The first ionization energy is 8.61 eV for antimony, 5.21 eV for barium, 11.81 eV for bromine, 24.59 eV for helium, 4.34 eV for potassium and 4.18 eV for rubidium.